Simulation summary

According to DFT (r2SCAN), Sr2Ir4InSb3 (P-4m2, tetragonal) has a unscreened plasma energy of free electrons of 3.22 eV, a least unscreened plasma energy over polarisations of 2.10 eV, a lowest plasmon of 14.29 eV, a plasmonic quality −ε1/ε2 at 633 nm of 0.13, a sunlight absorbed by an opaque piece of 44 % and a daylight through a 10 nm film of 34 %.

According to r²SCAN+rVV10, CaLa3P4 (Pm-3m, cubic) has an absorption of a small sphere in water (400 to 700 nm) of 13 μm²/μm³ and an absorption of a small sphere in water (700 to 1350 nm) of 12 μm²/μm³.

At the hybrid DFT (HSE06) level, Sc2AgGa3 (Pmm2) shows a density of states within about 0.4 eV of the Fermi level of 0.425 states/eV per atom.

According to DFT (r2SCAN), Mg2SSe (P3m1, trigonal) (remark: without LO-TO splitting) has a top optical phonon of 336 cm⁻¹.

At the DFT (r2SCAN) level, the CaHgPb (11-24) surface (P63/mmc, hexagonal) (top layer CaHgPb, then CaHgPb) shows a surface energy of 0.42 J/m².

According to DFT (r2SCAN), Ca4Au5Si3 (Cm, monoclinic) has an elastic constant (C11) of 126 GPa, an elastic constant (C12) of 53.9 GPa, an elastic constant (C13) of 56.7 GPa, an elastic constant (C22) of 157 GPa, an elastic constant (C23) of 61.1 GPa and an elastic constant (C33) of 119 GPa.

At the DFT (r2SCAN) level, RbK3(TeO3)2 (P321, trigonal) shows an energy above hull of 13 meV/atom, a cohesive energy of 3.69 eV/atom, a density of 3.61 g/cm³ and a formation energy with spin-orbit coupling of -1.611 eV/atom.

At the DFT (r2SCAN) level, SnGeSiO6 (P312, trigonal) (remark: signs depend on the cell's orientation) shows an ions' part of the Pockels coefficient (r22) of 0.02 pm/V and an ions' part of the Pockels coefficient (r41) of -0.05 pm/V.

According to Boltzmann equation in r²SCAN+rVV10, with K's mass set to 85.5, KAg3Sn4Si6As12 (R3m, rhombohedral) (temperature: 300, mass of: K, mass: 85.5) has a share of the lattice thermal conductivity that is tunnelling between modes at 300 K by the Boltzmann equation in r2SCAN, with one element's mass changed of 18.55 %, a share of the heat-carrying phonons' scattering that is by four-phonon collisions at 300 K by the Boltzmann equation in r2SCAN, with one element's mass changed of 17.5 %, a free path beyond which half of the heat is carried at 300 K by the Boltzmann equation in r2SCAN, with one element's mass changed of 23.8 nm, a lattice thermal conductivity along a at 300 K by the Boltzmann equation in r2SCAN, with one element's mass changed of 0.91 W/(m K), a lattice thermal conductivity along b at 300 K by the Boltzmann equation in r2SCAN, with one element's mass changed of 0.91 W/(m K) and a lattice thermal conductivity along c at 300 K by the Boltzmann equation in r2SCAN, with one element's mass changed of 0.90 W/(m K).

As measured, CsTaN2 (Fd-3m) has a band gap of 2.2 eV (powder, diffuse reflectance). According to HSE06+D3, CsTaN2 (I-42d) has a calculated least direct gap of 3.41 eV, a calculated band gap with spin-orbit coupling of 3.25 eV, a density of 6.97 g/cm³ and an energy above competing phases of -177 meV/atom.

According to DFT (r2SCAN), RhAsS (Pca21, orthorhombic) has an electron density of states mass of 1.7 m_e, an effective density of conduction states at 300 K of 5.5e+19 per cm³, a distance to the next conduction band of 0.00 eV, a hole mass of 0.57 m_e, a hole density of states mass of 2.0 m_e and an effective density of valence states at 300 K of 6.9e+19 per cm³.

At the r²SCAN+D3(BJ) level, BiN2F5 (Immm, orthorhombic) (with the lattice vectors of SbN2F5) shows a calculated band gap of 3.06 eV.

According to DD-RSH-CAM, C on O's site in monoclinic ZrO2 (P21/c) (site 4e at 0.43 0.17 0.66) has an emission width at 300 K (hole capture at charge +3) of 0.92 eV.

At the HISS+SOC level, the (110) surface of RbAg3Te2 (C2/m) (4.3 Å film) shows a surface electron affinity of 2.11 eV.

According to HSEsol, Ga7P5Sb2 (R3m, rhombohedral) has a calculated band gap of 0.45 eV.

At the WC level, SrPd5 (F-43m, cubic) (remark: doubtful: it includes the strain energy of another functional's geometry) shows an energy of formation of -0.23 eV per atom.